DFT results

Q: What does r2SCAN give for CsZn3F9 (P6/mmm, No. 191)?
A: The quadrupole coupling size (Zn) is 4.45 MHz and the highest NQR line (Zn) is 1.28 MHz.

Task: estimate the MACE-MPA-0 (machine-learned potential) result for SrLa2SnO6 (R-3, No. 148) (remark: without LO-TO splitting).
Answer: highest zone-center phonon 566 cm⁻¹

Task: estimate the r2SCAN result for potassium tetraperoxoniobate (K3Nb(O2)4) (I-42m, No. 121).
Answer: electron Frohlich coupling 10.8, hole Frohlich coupling 13.5 and mean longitudinal polar phonon 27 meV

Task: estimate the r2SCAN result for Y3ZrN4 (Cmmm, No. 65).
Answer: mean Bader charge (Y) 1.89 e, mean Bader charge (Zr) 2.17 e and mean Bader charge (N) -1.96 e

Task: estimate the r2SCAN with HSE06 band edges result for largely disordered CrHf on ZrO2 (remark: a learned potential made the glass; doubtful).
Answer: hole barrier 4.257 eV

Task: estimate the r2SCAN+rVV10 with HSE06 band edges result for Pnma MoO3(100) on F-43m ScPtSb(110).
Answer: valence offset (film less substrate) -3.10 eV and conduction offset (film less substrate) -0.67 eV

Task: estimate the r2SCAN result for Ce3Rh2Ge2 (Pbcm, No. 57).
Answer: electrons per atom (filled shells, Ge 4s) 1.3, band centre from the Fermi level (filled shells, Ge 4s) -8.68 eV, electrons per atom (filled shells, Ge 4p) 2.8 and band centre from the Fermi level (filled shells, Ge 4p) -2.48 eV

Q: What does r2SCAN give for MnNi4Pt (Cmmm, No. 65)?
A: The nearest neighbours (Ni–Ni) is 2.44 Å and the nearest neighbours (Mn–Pt) is 2.58 Å.

Task: estimate the r2SCAN result for Ca2Pt4AgSi3 (P-4m2, No. 115).
Answer: states at the Fermi level per eV per atom of its element (Ca 3d) 0.35, states at the Fermi level per eV per atom of its element (Pt 5d) 0.37, states at the Fermi level per eV per atom of its element (Ag 4d) 0.087 and states at the Fermi level per eV per atom of its element (Si 3p) 0.59

Q: What does r2SCAN give for La4Zr3O12 (P-1, No. 2)?
A: The electronic permittivity is 4.36, the ionic permittivity is 18.1, the refractive index is 2.09, the birefringence is 0.056, the reflectance below the gap is 0.124 and the electronic polarisability is 35.9 Å³ per formula unit.

Q: What does r2SCAN give for ScCoCuSi2 (I-4m2, No. 119)?
A: The mean Bader charge (Sc) is 1.60 e, the mean Bader charge (Co) is -0.41 e, the mean Bader charge (Cu) is -0.40 e and the mean Bader charge (Si) is -0.39 e.

Q: What does r2SCAN give for LaAuSi2 (Cmcm, No. 63)?
A: The mean Bader charge (La) is 1.54 e, the mean Bader charge (Au) is -1.38 e and the mean Bader charge (Si) is -0.08 e.

Q: What does vdW-DF3-opt1 give for cubic zirconium trialuminide (remark: without LO-TO splitting)?
A: The highest zone-center phonon is 323 cm⁻¹.

Task: estimate the r2SCAN result for ThNiIn (P-62m, No. 189).
Answer: superconducting temperature at other mu star (0.10) 0.52 K and superconducting temperature at other mu star (0.16) 0.00 K

Task: estimate the r2SCAN result for PuCoGa (P-62m, No. 189).
Answer: electrons per atom (filled shells, Pu 6d) 2.7, band centre from the Fermi level (filled shells, Pu 6d) -2.77 eV, electrons per atom (filled shells, Pu 5f) 5.3, band centre from the Fermi level (filled shells, Pu 5f) -1.38 eV, electrons per atom (filled shells, Co 3d) 7.8 and band centre from the Fermi level (filled shells, Co 3d) -1.96 eV

Q: What does r2SCAN give for PbTcO4Cl (Pmn21)?
A: The electrons per atom (filled shells, Pb 6s) is 1.9, the band centre from the valence band top (filled shells, Pb 6s) is -5.23 eV, the electrons per atom (filled shells, Pb 6p) is 0.8, the band centre from the valence band top (filled shells, Pb 6p) is -2.62 eV, the electrons per atom (filled shells, Tc 4d) is 4.2 and the band centre from the valence band top (filled shells, Tc 4d) is -4.81 eV.

Q: What does r2SCAN give for Cs3Ba4(CO3)3F5 (P63mc, No. 186) (remark: has imaginary modes)?
A: The most imaginary phonon frequency is -25 cm-1, the highest phonon frequency is 1471 cm-1 and the highest longitudinal phonon frequency at gamma is 1471 cm-1.

Q: What does r2SCAN shifted to the HSE06 gap give for Ac2UAs2N2 (C2/m)?
A: The refractive index at 589 nm (nearly perpendicular to the bc plane) is 3.37, the refractive index at 589 nm (at 9° from c) is 3.94 and the refractive index at 589 nm (along b) is 4.26.

Q: What does r2SCAN give for Sr3Au2 (R-3, No. 148)?
A: The states at the Fermi level per eV per atom of its element (Sr 4d) is 0.54 and the states at the Fermi level per eV per atom of its element (Au 5d) is 0.034.

Q: What does r2SCAN+rVV10 give for alpha-SnS (Pnma)?
A: The bulk modulus is 33 GPa.
When it is measured, the bulk modulus is 36.6 GPa (synchrotron powder XRD under pressure).

Q: What does PBEsol+DMFT give for TaMn4Al3 (P4/mmm, No. 123)?
A: The largest lasting moment of a d shell in the paramagnet is 2.578 μB and the largest instantaneous moment of a d shell is 2.962 μB.

Task: estimate the PBEsol result for TaAlSi (P21/m) (+0.75% biaxial strain in the (010) plane).
Answer: volume 15.4 Å³ per atom

Task: estimate the HSE06 result for MgNi2O4 (C2/m, No. 12).
Answer: sizes of the largest moments within atomic spheres (Ni) 1.70 μB and sizes of the largest moments within atomic spheres (O) 0.17 μB

Task: estimate the r2SCAN result for HfCoSi (P4/nmm).
Answer: calculated band gap 0.00 eV